DFT results

[HLE17] KBa2BiO5 (potassium barium bismuth oxide) (Immm), -1% biaxial strain in the (010) plane: theoretical smallest valence-to-conduction band gap at the same k-point = 1.865 eV
[HSE06 hybrid DFT] Al2GaBP4 (Pmm2): theoretical smallest valence-to-conduction band gap at the same k-point = 1.673 eV
[DFT (PBEsol)] lead(II) metavanadate (PbV2O6) (P-31m) (remark: doubtful: the gap is so narrow that the bands may be crossed or inverted): theoretical smallest valence-to-conduction band gap at the same k-point = 0.512 eV; vs measured: PbV2O6 (Pnma): band gap 2.6 eV
[DFT (PBEsol)] Pb2TiO4 (lead titanium oxide) (I4/mmm), on the lattice of Ca2TiO4: theoretical smallest valence-to-conduction band gap at the same k-point = 0.903 eV
[WC] Ca5Se4Te (I4/m): theoretical smallest valence-to-conduction band gap at the same k-point = 2.312 eV
[HSE06 hybrid DFT] Ba3CaTa2O9 (P-3m1), +4.5% shear strain between [1-100] and [11-20]: theoretical smallest valence-to-conduction band gap at the same k-point = 4.934 eV
[r2SCAN meta-GGA] In2Ge2O5 (P-3m1): theoretical smallest valence-to-conduction band gap at the same k-point = 0.637 eV
[DD-r²SCANH+SOC] indium(II) telluride (InTe) (C2/m), on the lattice of InSe: theoretical smallest valence-to-conduction band gap at the same k-point = 1.753 eV; vs measured: unstrained InTe (tetragonal TlSe-type, I4/mcm): band gap 0.4 eV (77 K, scanning tunnelling spectroscopy)